When WTi (#65) is calculated with DFT-r2SCAN, the magnetic moment is 0.0 μB/atom.
We ran r²SCAN+rVV10 on GaN(10-10) [P6_3mc] covered by NaNO3(10-14) [R-3c], lattice match 2 and found that its ideal work of separation (W_sep) is 0.840 J/m2, its shortest interatomic distance across the interface is 2.06 Å and its potential step due to the interface dipole is -0.784 eV.
When GaFeO3 (#194) is calculated with DFT-PBEsol (remark: not the ground state), the largest on-site spin moment is 3.996 μ_B. As measured, GaFeO3 (Pna21) has an ordered moment of 3.9 μB (for Fe, Fe1 site).
We ran DFT-PBEsol on ordered Hf0.5Ti0.5B2 (#191) and found that its bulk modulus K is 264 GPa.
We ran r²SCAN+U on TaTi4Ba5O15 (#65) and found that its shortest Ti–O bond length is 1.91 Å, its shortest Ta–O bond length is 1.98 Å and its shortest Ba–O bond length is 2.77 Å.
When Sc3Mg3PtAu2 (P-62m) is calculated with DFT-r2SCAN, the R at λ = 450 nm is 51 %, the R at λ = 550 nm is 51 %, the R at λ = 633 nm is 61 % and the R at λ = 650 nm is 63 %.
When Sn2AgCa8 (#12) is calculated with DFT-r2SCAN, the width of the hyperbolic region is 0.00 eV and the average interband dielectric loss factor ε″ over the 800–2500 nm band is 26.
When Ni7ScCa2P3 (#119) is calculated with DFT-r2SCAN, the small-sphere absorption in water over the 400–700 nm range is 20 μm²/μm³ and the small-sphere absorption in water over the 700–1350 nm range is 5.6 μm²/μm³.